LiScCu2P2 in P-3m1 by DFT-r2SCAN -> calculated density 4.75 g cm⁻³, energy above the lowest-energy combination of other phases -4 meV/atom, E_coh per atom 4.18 eV atom⁻¹, N(E_F) 0.07 per eV per atom
PrB2C2 in I4/mcm by PBEsol, fully quasi-harmonic -> direction-averaged CLTE (PBEsol, full QHA, T = 300 K) 5.7 10⁻⁶/K
(001) Sc2NiAs surface in #38, spin-paired calculation by DFT-r2SCAN -> specific surface energy 1.23 J/m2
Mn5Si3-type Y5Si3 by r²SCAN+rVV10, from the Fermi surface -> average plasma frequency 1.68 eV
NaOsO3 in #227 by DFT-r2SCAN -> calculated density 6.63 g cm⁻³, E_coh per atom 4.92 eV atom⁻¹
ZnIn2S4 (zinc indium sulfide) in #160 by HSE06+D3 -> net magnetic moment μ 0.00 Bohr magnetons per atom
CeIrSi in #62 by DFT-r2SCAN -> calculated density 10.56 g cm⁻³, energy above the lowest-energy combination of other phases 48 meV/atom, E_coh per atom 6.25 eV atom⁻¹, N(E_F) 1.25 per eV per atom
LiB3 in #127 by DFT-HSE06 -> calculated E_g 0.41 eV
Cs2RbYF6 in #225 by DFT-r2SCAN -> rigidity modulus 12 GPa, modulus of elasticity in tension 32 GPa
TiSi2C3 in #156, (0001) biaxial strain, ε = -0.75% by WC -> calculated E_g 1.20 eV
ordered In0.5Ga0.5Br in #51 by DFT-HSE06 -> calculated E_g 1.26 eV
Na2HCl in #123 by rSCAN (remark: doubtful) -> CBM effective mass 0.44 mₑ
ZrO2 (zirconia) in #11, temperature: 600 by DFT-r2SCAN -> lattice thermal conductivity along the most conductive direction at 600 K (BTE, r2SCAN) 7.03 W/(m·K), r2SCAN BTE phonon thermal conductivity κ_ph in the direction of poorest heat conduction at 600 K 5.76 W/(m·K), r2SCAN Boltzmann-transport lattice thermal conductivity anisotropy (highest/lowest direction) at 600 K 1.22, average lattice thermal conductivity κ_L at 600 K without isotope scattering (Boltzmann transport equation, r2SCAN) 6.45 W/(m·K), mean relative phonon linewidth at 600 K (BTE, r2SCAN) 4.0 %, wave-like tunneling fraction of the lattice thermal conductivity at 600 K from the Boltzmann transport equation with r2SCAN 8 %
CsLuF4 in Cmcm by r²SCAN, of the electrons alone, at long wavelengths -> optical refractive index 1.442, n_max − n_min 0.019
K2SrCu in #166 by DFT-PBEsol -> V/N 47.5 Å3/atom
La5Mg in #65 by isotropic Eliashberg theory in PBEsol -> isotropic Migdal–Eliashberg critical temperature 7.7 K
PtAsBr in P3m1, sheet, 1 layer by PBE+D3(BJ) -> cleaving energy 0.42 J/m2
K2H in P-3m1 by DFT-r2SCAN -> electron-phonon resistivity at 300 K 12.1 micro-ohm cm
CsCl-type SiRu by PBEsol+SOC -> calculated E_g 0.00 eV [expt.: SiRu (P213): band gap 0.31 eV (activated resistivity)]
Ba2Au in #186 by r²SCAN+rVV10 -> V/N 48.8 Å3/atom
TlPbTe2Cl2 in #11 by r²SCAN+rVV10, from the optical spectrum -> Drude plasma energy ħω_p 5.35 eV
IrCu3Al4 in #123 by DFT-r2SCAN -> formation enthalpy -0.43 eV atom⁻¹
HoPdPb in P-62m by r²SCAN, quasi-harmonic to first order -> r²SCAN orientation-averaged coefficient of linear thermal expansion at 300 K 13.8 10⁻⁶/K, mean α_L (r²SCAN, 300–1000 K) 14.2 10⁻⁶/K, thermodynamic Gruneisen parameter γ_th at T = 300 K from the r2SCAN meta-GGA 2.09, α_V B_T (300 K, r²SCAN) 3.84 MPa/K
Na2OsTaO6 in #12 by DFT-r2SCAN -> formation enthalpy -2.16 eV atom⁻¹
Y3Au2 in #127 by DFT-PBE -> calculated density 8.59 g cm⁻³, energy above the lowest-energy combination of other phases 32 meV/atom, E_coh per atom 4.46 eV atom⁻¹, N(E_F) 1.36 per eV per atom
NiSi3P4 in #215 by DFT-PBE -> calculated density 3.13 g cm⁻³, energy above the lowest-energy combination of other phases 18 meV/atom, E_coh per atom 4.29 eV atom⁻¹
In4AlP2As3 in C2 by DFT-PBEsol -> min. internuclear distance 2.381 Å
Ca4N2S in #227 by DFT-r2SCAN -> formation enthalpy -1.34 eV atom⁻¹
YNi3BeB in #191 by DFT-r2SCAN -> calculated E_g 0.00 eV
La4CuTe8 in #6 by r²SCAN+rVV10 -> spin polarization of the current (negative for minority spin) 0.0 %, √⟨v_F²⟩ 14.06 10⁵ m/s, minimum plasma frequency over all directions 0.11 eV, product of bulk resistivity and electron mean free path 66.0 10⁻¹⁶ Ω m², ρ_0λ along the optimal transport axis 22.0 10⁻¹⁶ Ω m², plasma frequency along the direction where it is highest 5.60 eV
SnSe (tin selenide), 2D form, under an in-plane biaxial strain of +2.4% by DFT (LDA) -> calculated minimum direct energy gap 0.885 eV
NH3OF4 in #146 by r²SCAN+D4 -> calculated density 1.54 g cm⁻³, energy above the lowest-energy combination of other phases 2 meV/atom